{"formula": "MnBO3", "sg": "C2/c, #15", "xc": "r²SCAN+U", "remark": "without LO-TO splitting", "highest optical phonon frequency at Γ [cm⁻¹]": 1274}
{"formula": "V9Cr4", "sg": "R-3m, #166", "xc": "PBEsol", "remark": "without LO-TO splitting", "highest optical phonon frequency at Γ [cm⁻¹]": 436}
{"formula": "ordered Sn0.25Si0.25Ge0.5", "sg": "P3m1, #156", "case": "+4.5% strain applied along the [1-100] axis", "xc": "PBEsol", "remark": "doubtful: differences from other cells or methods may come from unequal k-meshes, smearings or other settings; without LO-TO splitting", "highest optical phonon frequency at Γ [cm⁻¹]": 368}
{"formula": "Sn3Pt2S8Se2", "sg": "P3m1, #156", "case": "uniaxial [11-20] strain of -1.5%, laterally clamped", "xc": "PET-OMat-S+D3(BJ) (machine-learned potential)", "remark": "without LO-TO splitting", "highest optical phonon frequency at Γ [cm⁻¹]": 353}
{"formula": "C12Cl8N4S2", "sg": "C2/m, #12", "xc": "rVV10", "remark": "without LO-TO splitting", "highest optical phonon frequency at Γ [cm⁻¹]": 1466}
{"formula": "wurtzite BeSe", "measured": "BeSe (F-43m): highest zone-centre phonon = 501 cm⁻¹ (film, Raman scattering)", "xc": "r²SCAN", "remark": "without LO-TO splitting", "highest optical phonon frequency at Γ [cm⁻¹]": 561}
{"formula": "Ba2TiPtO6", "sg": "Fm-3m, #225", "xc": "PBEsol", "remark": "without LO-TO splitting", "highest optical phonon frequency at Γ [cm⁻¹]": 748}
{"formula": "AgGa2AsSe2", "sg": "I-4m2, #119", "xc": "r²SCAN+rVV10", "remark": "without LO-TO splitting", "highest optical phonon frequency at Γ [cm⁻¹]": 275}
{"formula": "Cd2GeP4", "sg": "Pnma, #62", "xc": "r²SCAN", "remark": "without LO-TO splitting", "highest optical phonon frequency at Γ [cm⁻¹]": 459}
{"formula": "Mg2OsH6", "sg": "Fm-3m", "xc": "r²SCAN", "remark": "has imaginary modes; without LO-TO splitting", "highest optical phonon frequency at Γ [cm⁻¹]": 2151}
{"formula": "ScPtCoIn", "sg": "F-43m, #216", "xc": "GAM", "remark": "without LO-TO splitting", "highest optical phonon frequency at Γ [cm⁻¹]": 247}
{"formula": "open-framework Si (Si24)", "case": "(010) in-plane biaxial strain of -1%", "measured": "unstrained Si (diamond cubic, Fd-3m): highest zone-centre phonon = 520 cm⁻¹ (single crystal, micro-Raman)", "xc": "SevenNet-0 (machine-learned potential)", "remark": "without LO-TO splitting", "highest optical phonon frequency at Γ [cm⁻¹]": 435}
{"formula": "Bi2CdGeO6", "sg": "Pbcn, #60", "xc": "r²SCAN", "remark": "without LO-TO splitting", "highest optical phonon frequency at Γ [cm⁻¹]": 770}
{"formula": "ordered Sc0.4In0.6N", "sg": "Imm2, #44", "xc": "MACE-MPA-0 (machine-learned potential)", "remark": "without LO-TO splitting", "highest optical phonon frequency at Γ [cm⁻¹]": 601}
{"formula": "Hf3Se4Te2", "sg": "P-3m1, #164", "xc": "rev-vdW-DF2", "remark": "without LO-TO splitting", "highest optical phonon frequency at Γ [cm⁻¹]": 221}
{"formula": "Ra2YMoO6", "sg": "Fm-3m", "xc": "PET-MAD-S 1.6 (machine-learned potential)", "remark": "without LO-TO splitting", "highest optical phonon frequency at Γ [cm⁻¹]": 657}
{"formula": "CuSiO3", "sg": "Pmma, #51", "case": "+1% equibiaxial strain in (001), other strain components zero", "xc": "rVV10", "remark": "not the ground state; without LO-TO splitting", "highest optical phonon frequency at Γ [cm⁻¹]": 1017}
{"formula": "Na4P2Se6", "sg": "Cmce", "xc": "r²SCAN+rVV10", "remark": "has imaginary modes; without LO-TO splitting", "highest optical phonon frequency at Γ [cm⁻¹]": 484}
{"formula": "CsTlK2I4", "sg": "P2/m, #10", "xc": "SevenNet-l3i5 (machine-learned potential)", "remark": "without LO-TO splitting", "highest optical phonon frequency at Γ [cm⁻¹]": 104}
{"formula": "C6H5O3PSn", "sg": "Cc", "xc": "r²SCAN+rVV10", "remark": "without LO-TO splitting", "highest optical phonon frequency at Γ [cm⁻¹]": 3185}
{"formula": "Mn2(HPO3)F2", "sg": "Pnma, #62", "xc": "r²SCAN+U", "remark": "without LO-TO splitting", "highest optical phonon frequency at Γ [cm⁻¹]": 2546}
{"formula": "ordered BaS0.25Se0.75", "sg": "R-3m, #166", "xc": "r²SCAN+D4", "remark": "without LO-TO splitting", "highest optical phonon frequency at Γ [cm⁻¹]": 215}
{"formula": "Lu2WO6", "sg": "P212121, #19", "xc": "r²SCAN", "remark": "without LO-TO splitting", "highest optical phonon frequency at Γ [cm⁻¹]": 847}
{"formula": "Pt2NiGe", "sg": "Fmmm, #69", "xc": "r²SCAN", "remark": "without LO-TO splitting", "highest optical phonon frequency at Γ [cm⁻¹]": 246}
{"formula": "TiNb3C2P2", "sg": "P3m1", "xc": "r²SCAN", "remark": "without LO-TO splitting", "highest optical phonon frequency at Γ [cm⁻¹]": 611}
{"formula": "bismuthinite (Bi2S3)", "case": "(100) in-plane biaxial strain of +1.5%", "xc": "r²SCAN+D3(BJ)", "remark": "without LO-TO splitting", "highest optical phonon frequency at Γ [cm⁻¹]": 305}
{"formula": "Na5InF8", "sg": "I-4, #82", "xc": "PET-MAD-S 1.6 (machine-learned potential)", "remark": "without LO-TO splitting", "highest optical phonon frequency at Γ [cm⁻¹]": 435}
{"formula": "Ca3InAs2N", "sg": "Immm, #71", "xc": "r²SCAN", "remark": "has imaginary modes; without LO-TO splitting", "highest optical phonon frequency at Γ [cm⁻¹]": 508}
{"formula": "CrO2F2", "sg": "P21/c, #14", "xc": "r²SCAN+rVV10", "remark": "without LO-TO splitting", "highest optical phonon frequency at Γ [cm⁻¹]": 1091}
{"formula": "SnGe5", "sg": "P3m1", "xc": "SevenNet-l3i5 (machine-learned potential)", "remark": "without LO-TO splitting", "highest optical phonon frequency at Γ [cm⁻¹]": 226}
{"formula": "ε-InSe", "case": "at a pressure of 6 GPa", "measured": "InSe (P-6m2) at ambient pressure: highest zone-centre phonon = 226 cm⁻¹ (Raman scattering)", "xc": "r²SCAN+D3(BJ)", "remark": "without LO-TO splitting", "highest optical phonon frequency at Γ [cm⁻¹]": 254}
{"formula": "Mg6S5Se", "sg": "C2/m, #12", "xc": "PET-OMAD-S (machine-learned potential)", "remark": "without LO-TO splitting", "highest optical phonon frequency at Γ [cm⁻¹]": 350}